Computed values

1. nalipoite (NaLi2PO4): r²SCAN B/G 1.69, longitudinal acoustic velocity 6.82 km/s, transverse sound velocity 3.92 km/s, average sound speed v_avg 4.36 km/s, Debye temperature θD 593 K, theoretical minimum κL 1.7 W/m·K
2. HfTa2AlC2 (space group No. 194): r²SCAN (remark: metallic, and in good metals electrons carry most of the heat) B/G 1.40, longitudinal acoustic velocity 5.95 km/s, transverse sound velocity 3.60 km/s, average sound speed v_avg 3.98 km/s, Debye temperature θD 495 K, theoretical minimum κL 1.3 W/m·K
3. cubic FeGe: r²SCAN B/G 1.60, longitudinal acoustic velocity 4.89 km/s, transverse sound velocity 2.86 km/s, average sound speed v_avg 3.17 km/s, Debye temperature θD 399 K, theoretical minimum κL 1.1 W/m·K [experiment: Debye temperature 390 K (cubic B20, single crystal, calorimetric, low-temperature specific heat); FeGe (P6/mmm): mean speed of sound 3.06 km/s (powder, 298 K, 57Fe nuclear inelastic scattering)]
4. LaPt2Ga5 (space group Immm): r²SCAN (remark: metallic, and in good metals electrons carry most of the heat) B/G 2.37, longitudinal acoustic velocity 4.12 km/s, transverse sound velocity 2.14 km/s, average sound speed v_avg 2.40 km/s, Debye temperature θD 269 K, theoretical minimum κL 0.67 W/m·K
5. marcasite-type NaO2: r²SCAN B/G 2.96, longitudinal acoustic velocity 4.75 km/s, transverse sound velocity 2.29 km/s, average sound speed v_avg 2.58 km/s, Debye temperature θD 325 K, theoretical minimum κL 0.93 W/m·K
6. Ca2NBr (space group No. 166): r²SCAN B/G 1.51, longitudinal acoustic velocity 5.69 km/s, transverse sound velocity 3.37 km/s, average sound speed v_avg 3.74 km/s, Debye temperature θD 408 K, theoretical minimum κL 0.93 W/m·K
7. Sr4PdAg3 (space group Pmm2): r²SCAN (remark: metallic, and in good metals electrons carry most of the heat) B/G 2.03, longitudinal acoustic velocity 3.20 km/s, transverse sound velocity 1.75 km/s, average sound speed v_avg 1.95 km/s, Debye temperature θD 185 K, theoretical minimum κL 0.38 W/m·K
8. Sc6In2C (space group No. 225): r²SCAN (remark: metallic, and in good metals electrons carry most of the heat) B/G 1.44, longitudinal acoustic velocity 5.70 km/s, transverse sound velocity 3.42 km/s, average sound speed v_avg 3.79 km/s, Debye temperature θD 410 K, theoretical minimum κL 0.92 W/m·K
9. CrRh2Cu (space group No. 123): r²SCAN (remark: metallic, and in good metals electrons carry most of the heat) B/G 2.27, longitudinal acoustic velocity 5.61 km/s, transverse sound velocity 2.95 km/s, average sound speed v_avg 3.30 km/s, Debye temperature θD 417 K, theoretical minimum κL 1.2 W/m·K
10. ScMgZrZn (space group No. 99): r²SCAN (remark: metallic, and in good metals electrons carry most of the heat) B/G 1.92, longitudinal acoustic velocity 5.14 km/s, transverse sound velocity 2.85 km/s, average sound speed v_avg 3.17 km/s, Debye temperature θD 345 K, theoretical minimum κL 0.80 W/m·K
11. Mn2FeAuN (space group No. 123): r²SCAN (remark: metallic, and in good metals electrons carry most of the heat) B/G 2.21, longitudinal acoustic velocity 5.15 km/s, transverse sound velocity 2.73 km/s, average sound speed v_avg 3.06 km/s, Debye temperature θD 392 K, theoretical minimum κL 1.1 W/m·K
12. Ba3CaPd (space group No. 221): r²SCAN (remark: metallic, and in good metals electrons carry most of the heat) B/G 1.73, longitudinal acoustic velocity 2.87 km/s, transverse sound velocity 1.64 km/s, average sound speed v_avg 1.82 km/s, Debye temperature θD 146 K, theoretical minimum κL 0.25 W/m·K